Calculations on Ba₂Sb in I4/mmm with r2SCAN+rVV10 yield a reflectance (450 nm) of 36 %, a reflectance (550 nm) of 36 %, a reflectance (633 nm) of 33 % and a reflectance (650 nm) of 32 %.
Calculations on C₁₃H₂₂B₂N₂Zn in P1̄ with r2SCAN+rVV10 shifted to the HSE06 gap yield a refractive index at 589 nm (at 31° from a) of 1.67, a refractive index at 589 nm (nearly perpendicular to the ab plane) of 1.79 and a refractive index at 589 nm (at 36° from b) of 1.85.
With r2SCAN+SOC, we obtain for a neutral native Y interstitial (Yᵢ) in Y₄Bi₃ in I4̄3d (Y-rich limit, 28-atom supercell) (remark: doubtful: it includes the strain energy of another functional's geometry) a formation energy of 3.23 eV.
Calculations on the dilute limit of Si doping in CaZn₂ in P6₃/mmc with r²SCAN (remark: it replaces Zn) yield a heat of solution at saturation of 0.45 eV and a change of volume of -3.5 Å³ per solute atom.
With r²SCAN, we obtain for Sc₂Mn₂Ge₂C in C2/m a nearest neighbours (Mn–C) of 1.86 Å, a nearest neighbours (Sc–C) of 2.41 Å and a nearest neighbours (Mn–Ge) of 2.42 Å.
Calculations on Ta₃BC₂ in I4/mmm with r²SCAN yield an elastic constant (C11) of 592 GPa, an elastic constant (C12) of 215 GPa, an elastic constant (C13) of 139 GPa, an elastic constant (C33) of 658 GPa, an elastic constant (C44) of 190 GPa and an elastic constant (C66) of 286 GPa.
With HSE06, we obtain for a neutral Ni-site vacancy (v_Ni) in VNi in P4/nmm (Ni-rich limit, 32-atom supercell) (remark: doubtful: it includes the strain energy of another functional's geometry) a formation energy of 1.93 eV.
Calculations on ordered Al₂Se₁.₅S₁.₅ in Cm ([001] axis strained uniaxially by -0.5%) with HSE06+D3(BJ) yield a lowest optical phonon at the zone centre (negative if imaginary) of 54.58 cm⁻¹.
Calculations on Ru₄CoNi₃ in Imm2 (under an applied pressure of 20 GPa) with PBEsol+DMFT yield a largest lasting moment of a d shell in the paramagnet of 0.397 μB, a largest instantaneous moment of a d shell of 1.550 μB and a mass enhancement of the quasiparticles of 1.414.
Calculations on Zr₄N in Cmce with phonons alone in r2SCAN, at 300 K yield a mean free path of electrons at 300 K in r2SCAN, with any correction for spin-orbit coupling of 5.8 nm and a phonon-limited resistivity at 300 K in r2SCAN, with any correction for spin-orbit coupling of 52.21 μΩ cm.
Calculations on the (110) surface of Sc₅ZrIn₄ in P4/mmm (film 4.6 angstroms in thickness) with GGA-PBEsol yield a density of states within about 0.2 eV of the Fermi level of 1.221 states/eV per atom.
With r²SCAN, we obtain for Ca₂Pt₄AgSb₃ in P4̄m2 a field gradient Vzz (Ca) of 0.36 ×10²¹ V/m², a field gradient's asymmetry (Ca) of 0.27, a quadrupole coupling size (Ca) of 0.352 MHz, a highest NQR line (Ca) of 0.075 MHz, a field gradient Vzz (Ag) of 3.55 ×10²¹ V/m² and a field gradient's asymmetry (Ag) of 0.00.
With r2SCAN with hybrid band edges, we obtain for the Mg₀.₆Nb₀.₄O₁.₁₆N₀.₂₉–gallium nitride interface (remark: a learned potential made the glass) a hole barrier of 0.824 eV.
Calculations on Ta₈Ir in I4/mmm with r²SCAN yield an electrons per atom (filled shells, Ta 5d) of 4.0, a band centre from the Fermi level (filled shells, Ta 5d) of -1.95 eV, an electrons per atom (filled shells, Ir 5d) of 7.8 and a band centre from the Fermi level (filled shells, Ir 5d) of -3.54 eV.
Calculations on Sc₃Ni₈Rh in R3m with r2SCAN + SOC yield a spin magnetisation of 0.19 T.
Calculations on Mn replacing Cu (Mn_Cu) in CaCuSF in P4/nmm with r2SCAN with HSE06 band edges yield an emission width at 300 K (hole capture at charge 0) of 0.43 eV.
Calculations on Ti₂IrZn₅ in Pbam with r²SCAN yield a volume of 14.5 Å³/atom.
With r2SCAN+rVV10 with dielectric-dependent hybrid r2SCAN band edges, we obtain for copper aluminum ditelluride (110) on top of AlInAs₂ (112) [zincblende (110)], lattice match 2 (remark: not checked against measurements) a valence offset (film less substrate) of 0.25 eV and a conduction offset (film less substrate) of 0.89 eV.
With r2SCAN+rVV10, we obtain for C₁₆H₁₈N₂O₉ in P1 an electrons per atom (filled shells, N 2p) of 3.6 and a band centre from the valence band top (filled shells, N 2p) of -6.52 eV.
With r²SCAN, we obtain for BaSrYCu4O8 in Amm2 a states at the Fermi level per eV per atom of its element (Ba 5d) of 0.012, a states at the Fermi level per eV per atom of its element (Sr 4d) of 0.012, a states at the Fermi level per eV per atom of its element (Y 4d) of 0.006, a states at the Fermi level per eV per atom of its element (Cu 3d) of 0.27 and a states at the Fermi level per eV per atom of its element (O 2p) of 0.13.
With r²SCAN, we obtain for A15 Nb₃Au a Curie temperature of 31 K, a mean field temperature of 34 K, a Curie Weiss temperature of 34 K and a magnon bandwidth of 115 meV.
Calculations on BaCu₂P₂S₆ in P1̄ with r²SCAN yield an elastic constant (C44) of 19.6 GPa, an elastic constant (C55) of 8.4 GPa, an elastic constant (C66) of 25.5 GPa, an elastic constant (C14) of -4.0 GPa, an elastic constant (C15) of 2.9 GPa and an elastic constant (C16) of -0.4 GPa.
With r2SCAN+rVV10 with HSE06 band edges, we obtain for gold (111)/LaCuO₂ (011̄2) (remark: this method failed a lab check: a barrier's change between two metals on one substrate) an electron barrier of 2.09 eV and a hole barrier of 1.73 eV.
With r2SCAN+rVV10, we obtain for NaCl-type BaTe a rms displacement along one axis at 298 K (Ba) of 0.115 Å and a rms displacement along one axis at 298 K (Te) of 0.115 Å.
With r2SCAN+rVV10, we obtain for LiSiB in F4̄3m a shear modulus of 145 GPa and a Young's modulus of 311 GPa.
Calculations on P vacancy in AgIn3P2Te2 in P-4m2 (in the growth that favours it most) with r2SCAN+rVV10 with HSE06 band edges yield a formation energy with Fermi level at valence band top (charge +1) of 1.93 eV and a formation energy with Fermi level at valence band top (charge 0) of 2.64 eV.
With r2SCAN + SOC, we obtain for Zn₂Si₂As₃P in C2 a undoped conductivity over relaxation time (900 K) of 0.0016 ×10¹⁸ per Ω m s.
Experiment gives BaPd2As2 (P4/mmm) at ambient pressure a band gap of 0 eV (a metal, no gap). With HSE06, we obtain for CeMg2Si2-type BaPd₂As₂ (under an applied pressure of 3 GPa) a calculated band gap of 0.00 eV.
Calculations on the (010) surface of K₃SnTe₃ in C2/m (another cut of the same face) with r²SCAN (remark: perhaps lowered by a distortion) yield a surface energy of 0.32 J/m2.
Calculations on Mg2MnAsO6 in P1 (at 600 K) with r2SCAN+U yield a median free path (heat carriers) of 18 nm, a median speed (heat carriers) of 4.5 km/s and a median lifetime (heat carriers) of 3.5 ps.
With r²SCAN, we obtain for Zr₃Co₃Zn in Cmcm an interband ε2 (0.5 eV) of 71, an interband ε2 (0.75 eV) of 56, an interband ε2 (1 eV) of 44, an interband ε2 (1.25 eV) of 36, an interband ε2 (1.5 eV) of 33 and an interband ε2 (2 eV) of 26.
With r2SCAN+rVV10, we obtain for the (001) surface of W₂O₃I₄ in C2/m a surface energy of 0.13 J/m2.